Computed values

orthorhombic Ti$_{2}$BN (Cmcm) by PBEsol, at 300 K with vibrations -> PBEsol volume at 300 K including vibrational effects 10.00 A^3/atom
tetragonal NbVO$_{4}$ (P-42$_{1}$m) by r²SCAN+rVV10 -> magnetic moment 0.0 Bohr magnetons per atom
trigonal TaSiC$_{2}$ (P3m1) by LDA -> DOS within ~0.2 eV of E$_{F}$ 0.519 states/eV per atom, average Fermi velocity 3.219 10⁵ m/s
triclinic K$_{5}$Ti$_{3}$O$_{8}$ (P-1) by r²SCAN+rVV10 -> largest atomic magnetic moment 0.38 μ_B, magnetisation μ$_{0M}$ 0.00 T, lowest energy among non-FM spin configurations, referenced to FM -2 meV per magnetic atom
B1 NaBr, biaxial ε$_{∥}$ = +2%, (111) plane by PBEsol -> computed E$_{g}$ (direct) 3.912 eV; vs measured: unstrained NaBr (rock-salt, Fm-3m): band gap 7.5 eV (approximate)
rock-salt SnP (Fm-3m) by linear response in PBEsol -> electron-phonon coupling strength 0.46
cubic BAs (F-43m) by PBE -> atomic volume 14 A^3/atom; vs measured: volume 13.63 Å³/atom (diffraction)
pyrite-type NiSe$_{2}$ (Pa-3) by r2SCAN -> computed band gap 0.4 eV
tetragonal Ga$_{2}$B$_{4}$P$_{5}$O$_{20}$(PO$_{4}$) (P-4) by r2SCAN -> mass per unit volume 2.99 g/cm³, decomposition energy (negative if stable) 20 meV per atom, cohesive energy per atom 5.71 eV per atom
tetragonal MnRhIr$_{2}$ (P4/mmm) by PBE -> E$_{f}$ -0.2 eV per atom
cubic Cs$_{2}$KMoF$_{6}$ (Fm-3m) by HSE06 -> computed band gap 4.4 eV
triclinic Ga$_{4}$P$_{5}$H$_{3}$ (P1) by r2SCAN -> decomposition energy (negative if stable) 49 meV per atom
γ′-Fe$_{3}$NiN by PBE -> E$_{f}$ -0.1 eV per atom
orthorhombic PdAu$_{2}$ (Immm) by linear response in r²SCAN -> EPC constant λ calculated with r2SCAN 0.09
tetragonal Co$_{3}$Pt$_{4}$Ga (P4/mmm) by r2SCAN -> mass per unit volume 15.53 g/cm³, decomposition energy (negative if stable) 38 meV per atom, cohesive energy per atom 5.23 eV per atom, N(E$_{F}$) 0.67 per eV per atom
orthorhombic Cs$_{2}$Tl$_{3}$I$_{5}$Br$_{2}$ (Pmmm) by r²SCAN+rVV10 -> magnetic moment 0.0 Bohr magnetons per atom